DFT results

Free carriers (electrons) in trigonal Ca3Ge5O14Zn [P321] was studied in HSE06+SOC, where its peak relaxation-time-normalized power factor at 300 K equals 2.6 ×10¹⁰ W/(m K² s), its peak relaxation-time-normalized power factor at 600 K equals 7.1 ×10¹⁰ W/(m K² s) and its peak relaxation-time-normalized power factor at 900 K equals 13 ×10¹⁰ W/(m K² s).
L10 PdPt [P4/mmm] was studied in r²SCAN, where its μ_Pd equals 0.27 μ_B and its μ_Pt equals 0.28 μ_B.
triclinic MnNbO3 [P-1] was studied in r2SCAN+U, where its largest site-resolved magnetic moment equals 4.13 μ_B, its saturation magnetic polarisation Js equals 0.00 T and its E(lowest non-FM order) − E(FM) equals -25 meV per magnetic atom.
A neutral In vacancy in InAl3As2Sb2 [Cmm2] (32-atom cell) was studied in r²SCAN, where its average nearest-neighbor outward relaxation at the defect site equals -0.345 Å and its maximum change in position of a host atom equals 0.579 Å.
Within GGA-PBEsol, hcp Hf (-0.5% (10-10) biaxial strain) (remark: without LO-TO splitting) is found to have a top zone-centre optical mode of 111 cm^-1.
trigonal Be6OS5 [P31m] was studied in r2SCAN+D3(BJ), where its mean atomic volume equals 12.7 Å³/atom.
Within the RPA on a reaction (on r2SCAN's orbitals), cubic CoPS [P2_13] is found to have an energy required to release solid sulfur (RPA) of 0.88 eV per S atom.
Within r²SCAN, tetragonal H2O8P2Zr [I4_1cd] is found to have an upper bound on the polarization switching barrier of 282 meV atom⁻¹, a potential-well depth of the polar phase (upper limit) of 282 meV atom⁻¹ and an excess energy of the non-polar reference phase over the polar crystal of 282 meV atom⁻¹.
rhombohedral InSiTe3 [R-3] (wavelength: 980, thickness: 1500, diameter: 20, bias: 2, gap: HSE06, bands: hse06) was studied in a photodiode's simulation (drift-diffusion, with HSE06's gap and carriers and r2SCAN+rVV10's spectrum), where its bandwidth (BW) as a photodiode equals 5.56 GHz, its quantum efficiency η at λ = 980 nm equals 22 %, its efficiency-bandwidth product equals 1.24 GHz and its saturation photocurrent density equals 1248.9 A/cm².
Within r²SCAN, cubic Hf6N8Sc [Fm-3m] is found to have a Fermi-level density of states g(EF) in the presence of SOC of 0.12 per eV per atom and a spin-orbit-corrected cohesive energy E_coh of 7.15 eV atom⁻¹.
triclinic Ag5F8K [P1] was studied in HSE, where its theoretical band gap equals 1.11 eV.
Within r²SCAN, inverse spinel In2MgO4 [P4_122] is found to have an elastic constant C11 of 248 GPa, an elastic constant C12 of 85.0 GPa, an elastic constant C13 of 132 GPa, an elastic constant C33 of 204 GPa, an elastic constant C44 of 82.5 GPa and an elastic constant C66 of 34.5 GPa.
Within PBEsol+DMFT, a Mg substitutional on Bi (MgBi) in orthorhombic Bi2Fe4O9 [Pbam] (1 out of 4) (remark: not the ground state) is found to have a maximum PM-phase persistent d-shell moment of 4.622 μ_B and a maximum short-time (τ = 0) d-shell moment of 4.659 μ_B.
Within r2SCAN+rVV10, non-crystalline Ta-Al-O (cation ratio Ta:Al = 94:6) (remark: a learned potential made the glass; this method failed its lab check; its conductivities tend to be low) is found to have a diffuson thermal conductivity (Allen-Feldman) at 300 K of 0.695 W/m-K and a thermal diffusivity (300 K) of 0.318 mm²/s.
orthorhombic AgPd3 [Cmmm] was studied in GGA-PBEsol, where its bulk modulus B equals 180 GPa.
Within r²SCAN, tetragonal La2P3Rh4Zn [P-4m2] is found to have a 5d-projected electron count per La site in the occupied bands of 2.3, a band center ε_5d − EF of occupied La states of -3.08 eV, a 4f-projected electron count per La site in the occupied bands of 0.2, a band center ε_4f − EF of occupied La states of -2.23 eV, a 4d-projected electron count per Rh site in the occupied bands of 8.4 and a band center ε_4d − EF of occupied Rh states of -3.12 eV.
cubic Al2CuNTi3 [Fd-3m] was studied in r²SCAN, where its wavelength of the reflectance dip equals 410 nm and its minimum reflectance of the dip equals 43 %.
Within r2SCAN+rVV10, Pbcn MgNb2O6(100) on R3m MoS2(0001) is found to have a work of separation of 0.50 J m-2, a shortest interatomic distance across the interface of 2.54 Å and an interface dipole potential of -0.37 eV.
Within r2SCAN+rVV10, LiPbPuBr6 [P-31c] is found to have a me* of 27.00 m0.
Within HSEsol, tetragonal IrRuW2 [P4/mmm] is found to have a density of states within about 0.2 eV of the Fermi energy of 0.541 states/eV per atom, an avg. Fermi velocity vF of 7.431 10⁵ m/s, a modulus of rigidity (Hill average) of 184.8 GPa, an E_Hill of 476.2 GPa, an elastic constant C11 of 715.6 GPa and an elastic constant C12 of 129.6 GPa.
Within r²SCAN, Sr2LaRh [P4/nmm] is found to have a 5d-projected electron count per La site in the occupied bands of 2.1, a band center ε_5d − EF of occupied La states of -1.96 eV, a 4f-projected electron count per La site in the occupied bands of 0.2, a band center ε_4f − EF of occupied La states of -1.75 eV, a 4d-projected electron count per Rh site in the occupied bands of 8.5 and a band center ε_4d − EF of occupied Rh states of -2.10 eV.
Within r2SCAN+rVV10, monoclinic ordered WTe0.5Se1.5 [Pm] is found to have a 5d-projected electron count per W site in the occupied bands of 5.0, a band center ε_5d − EF of occupied W states of -3.16 eV, a 5s-projected electron count per Te site in the occupied bands of 1.8, a band center ε_5s − EF of occupied Te states of -11.50 eV, a 5p-projected electron count per Te site in the occupied bands of 4.1 and a band center ε_5p − EF of occupied Te states of -3.17 eV.
Li6Zn6V5SbO24 [P1] was studied in r²SCAN, where its bulk modulus B equals 72 GPa.
Within r2SCAN0, pseudobrookite MgO5Ti2 is found to have an elastic constant C33 of 293 GPa, an elastic constant C44 of 90.0 GPa and an elastic constant C66 of 59.8 GPa.
amorphous Al78La12Sr10 oxide was studied in r2SCAN+rVV10 (remark: a learned potential made the glass; this method failed its lab check; its conductivities tend to be low), where its diffuson thermal conductivity (Allen-Feldman) at 300 K equals 1.04 W/m-K and its thermal diffusivity (300 K) equals 0.458 mm²/s.
monoclinic Ba2CrF6 [P2_1/c] was studied in HSE, where its theoretical minimum vertical gap between the valence and conduction bands equals 4.44 eV.
Within HSE, YZrBi [I4/mmm] (remark: without LO-TO splitting) is found to have a top zone-centre optical mode of 216 cm^-1.
Within r2SCAN0, colquiriite AlCaF6Li is found to have an enthalpy of formation of -3.97 eV atom⁻¹.
Within HSE, an oxygen divacancy (VO–VO) in A-type La2O3 (remark: v_O–v_O(+4) may not be converged) is found to have an E_bind for V_O[2+] + V_O[2+] -> (V_O-V_O)[4+] (positive means attraction) of -0.80 eV.
Within r²SCAN, IrSi/AlSb(001) is found to have an interfacial energy σ of 0.65 J m-2.
Experimentally, CY2 (R-3m) has a volume of 22.71 Å³/atom (diffraction). Within PET-MAD-S 1.6 (machine-learned potential), anti-CdCl2-type CY2 is found to have a mean atomic volume of 23.6 Å³/atom.
orthorhombic O5RbSc3 [Pnma] was studied in r2SCAN+SOC, where its energy separation of the spin-split valence bands equals 0.00 meV, its coefficient α of the SOC-induced valence-band spin splitting equals 0.00 eV Å, its spin-splitting energy ΔE (CB) equals 0.00 meV and its CB spin-splitting coefficient α equals 0.00 eV Å.